Computed values

- SrTiSi<sub>2</sub>O<sub>7</sub> [#63]: DSH calculated maximum gap around the Fermi energy 8.346 eV, calculated energy gap between occupied and unoccupied states 8.346 eV
- Mg<sub>2</sub>Ni [#70]: r2SCAN meta-GGA atomic volume 17 Å³/atom; vs experiment: Mg2Ni (P6222): volume 17.25 Å³/atom (diffraction)
- dolomite-type BaB<sub>2</sub>SnO<sub>6</sub>: r2SCAN meta-GGA mass per unit volume 4.803 g/cm³, mean distance to the closest neighbouring atom 1.578 Å, cell length a 5.040 Å, c lattice constant 17.62 Å, average of the 6 shortest interatomic distances from the Sn site 2.051 Å
- CaZn(AsO4)(OH) [P212121]: r2SCAN meta-GGA energy above hull (E<sub>hull</sub>) 0.0 meV atom⁻¹, cohesive energy (E<sub>coh</sub>) 4.52 eV/atom, mass per unit volume 4.33 g/cm³; vs experiment: density 4.12 g/cm³ (austinite)